First-principles data

Formula, Symmetry, Case, Method, Remark, Result, measured
SrMg3Si2, C2/m, -, DFT (r2SCAN), -, elastic stiffness constant C11 105 GPa; elastic stiffness constant C12 25.2 GPa; elastic stiffness constant C13 27.1 GPa; elastic stiffness constant C22 97.9 GPa; elastic stiffness constant C23 33.8 GPa; elastic stiffness constant C33 83.6 GPa, -
La(CN2)Cl, P21/m, -, DFT (r2SCAN), -, electron band mass 2.80 m_0, -
rhombohedral lithium zirconium phosphate, "R-3c, No. 167", -, DFT (r2SCAN), -, ΔE_hull 18 meV atom⁻¹; E_coh per atom 6.11 eV atom⁻¹; mass density 3.18 g/cm^3, "LiZr2(PO4)3 (phase not stated): density 3.14 g/cm³ (single crystal, directly measured density)"
orthorhombic ScCoB2, "Cmcm, No. 63", spin-orbit: if heavy, isotropic Eliashberg theory in r2SCAN, -, "superconducting critical temperature Tc (isotropic Migdal–Eliashberg, r2SCAN, with any spin–orbit coupling correction) 0.0 K", -
a-CH (2.273 g/cm3), -, -, r2SCAN+rVV10, a learned potential made the glass; the glass is under strong stress, Cahill-Pohl minimum thermal conductivity at room temperature 2.1 W/(m K); high-temperature limit of the Cahill-Pohl minimum thermal conductivity 5.3 W/(m K); longitudinal acoustic velocity 12.9 km/s; shear wave velocity 6.99 km/s, -
monoclinic K2TlPbCl6, "P2_1/c, No. 14", -, r2SCAN+rVV10, -, potassium 3p occupation number per atom 6.0; band center ε_3p − EF of occupied K states -12.92 eV; thallium 6s occupation number per atom 1.5; band center ε_6s − EF of occupied Tl states -4.50 eV; thallium 6p occupation number per atom 1.1; lead 6s occupation number per atom 1.9, -
NaVSi2O6, C2/c, -, LAK, -, calculated Eg^dir 1.35 eV, -
tetragonal LaRhPtSi2, "P4/nmm, No. 129", -, DFT-PBEsol, without LO-TO splitting, highest phonon wavenumber at q = 0 (without LO–TO splitting) 368 cm-1, -
tetragonal Re3Fe7Ni2Pd2, "P4mm, No. 99", -, DFT (r2SCAN), doubtful, net magnetization 1.36 Bohr magnetons per atom, -
orthorhombic CaAg10Zn2, "Fmmm, No. 69", -, DFT (r2SCAN), -, bulk elastic modulus 89 GPa, -
Ca2Pd3AgSn4, P-4m2, -, DFT (r2SCAN), -, bulk elastic modulus 80 GPa, -
monoclinic Mg3SeS2, "Cc, No. 9", p-type transport, HSE06 + SOC, -, Seebeck coefficient S at T = 600 K and doping concentration 1e+18 cm⁻³ 736 μV K⁻¹; Seebeck coefficient S at T = 600 K and doping concentration 1e+19 cm⁻³ 538 μV K⁻¹; Seebeck coefficient S at T = 600 K and doping concentration 1e+20 cm⁻³ 341 μV K⁻¹; Seebeck coefficient S at T = 600 K and doping concentration 1e+21 cm⁻³ 156 μV K⁻¹, -
orthorhombic Fe13Si3, "Amm2, No. 38", -, r2SCAN + SOC, -, spin part of the magnetisation 2.02 T, -
monoclinic LiPrO2, "P2_1/c, No. 14", "Li on the Pr site, growth conditions most conducive to defect formation", r2SCAN with HSE06 band edges, further charges may be stable, formation energy E_f of the defect with charge 0 for a Fermi level at the top of the valence band 3.16 eV; formation energy E_f of the defect with charge -1 for a Fermi level at the top of the valence band 3.82 eV; formation energy E_f of the defect with charge -2 for a Fermi level at the top of the valence band 5.00 eV, -
orthorhombic La5B4N9, "Pbcm, No. 57", p-type transport, r2SCAN + SOC, -, highest power factor normalised by the relaxation time at room temperature 4.6 ×10¹⁰ W/(m K² s); highest power factor normalised by the relaxation time at 600 K 8.0 ×10¹⁰ W/(m K² s); highest power factor normalised by the relaxation time at 900 K 8.7 ×10¹⁰ W/(m K² s), -
orthorhombic CaRuO4, "Pbcn, No. 60", -, DFT (r2SCAN), -, mean combined spin moment of each Ru atom and the polarization it induces 2 μB, -
tetragonal YbFeNiGe2, "I-4m2, No. 119", -, DFT (r2SCAN), -, ρλ product along the least favorable axis 25.4 ×10⁻¹⁶ Ω m², -
monoclinic La6AsP3S2, "C2/m, No. 12", -, r2SCAN+rVV10, -, bulk elastic modulus 80 GPa, -
tetragonal Pt4SeS3, "P-4m2, No. 115", at a temperature of 600 K, DFT (r2SCAN), -, a-axis phonon thermal conductivity κph 22 W/(m K); lattice thermal conductivity κl in the b direction 22 W/(m K); c-axis phonon thermal conductivity kph 16 W/(m K), -
Zn3In2Se6, R3, at 300 K, r2SCAN+rVV10, -, a-axis phonon thermal conductivity κph 4.3 W/(m K); lattice thermal conductivity κl in the b direction 4.3 W/(m K); c-axis phonon thermal conductivity kph 4.3 W/(m K), -
monoclinic Zr2HfNbSe8, "C2/m, No. 12", -, r2SCAN+rVV10, -, lowest q = 0 optical phonon frequency ν_opt (minus sign if imaginary) 63.43 cm-1, -
tetragonal W3MoO12, "I4mm, No. 107", uniaxially strained by +2.4% along [100], GW (G₀W₀@r2SCAN), -, calculated energy gap 1.00 eV, -
tetragonal BaDy2PdO5, "P4/mbm, No. 127", -, DFT (r2SCAN), without LO-TO splitting, highest phonon wavenumber at q = 0 (without LO–TO splitting) 716 cm-1, -
CeMg2Si2-type BaPd2As2, -, -, DFT (r2SCAN), -, calculated energy gap 0.00 eV, "band gap 0 eV (a metal, no gap)"
rhombohedral ScInSeS, "R3m, No. 160", -, DFT (r2SCAN), -, sulfur 3p occupation number per atom 4.8; occupied S 3p band centre relative to the VBM -3.15 eV, -
tetragonal WPtCu, "P4/nmm, No. 129", -, DFT-PBEsol, -, average volume per atom 14.0 Å3/atom, -
monoclinic rhodium tetrafluoride, "P2_1/c, No. 14", -, r2SCAN+rVV10, -, elastic stiffness constant C44 56.3 GPa; elastic stiffness constant C55 29.3 GPa; elastic stiffness constant C66 18.2 GPa; elastic stiffness constant C15 -7.3 GPa; elastic stiffness constant C25 -21.8 GPa; elastic stiffness constant C35 -29.0 GPa, -
TaCo4Au, F-43m, spins ferromagnetic, RPA@PBEsol, doubtful: it includes the strain energy of another functional's geometry, heat of formation -0.04 eV atom⁻¹, -
rhombohedral Tm6UO12, "R-3, No. 148", -, r2SCAN shifted to the HSE06 gap, -, refractive index at 589 nm (E ⊥ c) 2.01; refractive index along the c axis at 589 nm 1.96, -
tetragonal rutile tin dioxide, -, -, M08-SO, -, calculated Eg (direct) 6.174 eV, "band gap 3.7 eV (rutile, 0 K)"
face-centered cubic palladium(111) on top of cubic copper(I) iodide (110), -, -, r2SCAN+rVV10, -, closest atomic contact across the interface 2.53 angstrom; interface dipole (ID) 0.537 eV, -
triclinic Ca2ZrTiSi2O10, "P-1, No. 2", "substitutional N on the O site, 2i site at (0.39, 0.24, 0.57)", r2SCAN with HSE06 band edges, -, luminescence band width at room temperature for capture of an electron by the defect with charge 0 0.81 eV, -